Computed values

When Nb2Ta (No. 12) (+1% uniaxial strain along [100]) is calculated with HSE06, the V/N is 18.0 Å³ per atom. We ran r2SCAN+D3(BJ) on Ga7AlTe2Se6 (No. 156) (at 2 GPa) and found that its V/N is 24.5 Å³ per atom. When RbSeO3F (No. 62) is calculated with r2SCAN, the V/N is 17.7 Å³ per atom. When TiV6Mo2 (C2/m) is calculated with r2SCAN, the V/N is 14.2 Å³ per atom. When LaGa4 (Imma) is calculated with r2SCAN, the V/N is 20.6 Å³ per atom. We ran PBEsol on In4N2PAs (No. 82) (+1.5% biaxial strain in the (001) plane) and found that its V/N is 20.5 Å³ per atom. When CaY2HfSe6 (No. 63) is calculated with r2SCAN, the V/N is 29.2 Å³ per atom. As measured, Sr2PbO4 (Pbam) has a volume of 15.47 Å³/atom (diffraction). When Sr2PbO4 (P21/m) is calculated with r2SCAN, the V/N is 18.7 Å³ per atom. When Na2Li2IrO4 (No. 12) is calculated with r2SCAN, the V/N is 11.1 Å³ per atom. We ran PBEsol on TlHgCl3 (No. 62) and found that its V/N is 27.2 Å³ per atom. When La4Mg3Ga (No. 166) is calculated with HISS, the V/N is 30.4 Å³ per atom. We ran PET-OMat-S (machine-learned potential) on LuZr4 (No. 87) and found that its V/N is 24.1 Å³ per atom. As measured, C5H12Cl2N2Pd (P212121) has a volume of 10.13 Å³/atom (150 K, diffraction). When C5H12Cl2N2Pd (No. 19) is calculated with rVV10 (remark: doubtful: the cell isn't fully relaxed), the V/N is 9.8 Å³ per atom. Experiment gives C14H14N4O6 (P-1) a volume of 9.12 Å³/atom (100 K, diffraction). We ran r2SCAN+rVV10 on C14H14N4O6 (No. 2) and found that its V/N is 8.9 Å³ per atom. We ran r2SCAN on Li2SmScFe2H12 (No. 122) and found that its V/N is 7.8 Å³ per atom. As measured, BaDy2CuO5 (Pnma) has a volume of 13.81 Å³/atom (diffraction). We ran HSE06+D3 on green phase BaDy2CuO5 and found that its V/N is 13.2 Å³ per atom. In experiments on C3H10Cl2N2O4 (P-1), the volume is 9.76 Å³/atom (100 K, diffraction). We ran r2SCAN+rVV10 on C3H10Cl2N2O4 (P-1) and found that its V/N is 9.4 Å³ per atom. We ran r2SCAN+rVV10 on Pu(HF2)F3 (C2/c) and found that its V/N is 13.8 Å³ per atom. When Ti6P2O (No. 12) is calculated with r2SCAN, the V/N is 13.8 Å³ per atom. We ran r2SCAN on Ba2PdCuSb2 (No. 187) and found that its V/N is 29.8 Å³ per atom. As measured, unstrained BAs (F-43m) has a volume of 13.63 Å³/atom (diffraction). When c-boron monoarsenide (-1% uniaxial strain along [001]) is calculated with r2SCAN, the V/N is 13.6 Å³ per atom. When Cs2PuBr6 (No. 225) is calculated with r2SCAN+rVV10, the V/N is 36.4 Å³ per atom. We ran r2SCAN on Ca8Ir2Au (Cm) and found that its V/N is 29.5 Å³ per atom. We ran r2SCAN on Zr4Cu3P8 (No. 115) and found that its V/N is 15.7 Å³ per atom.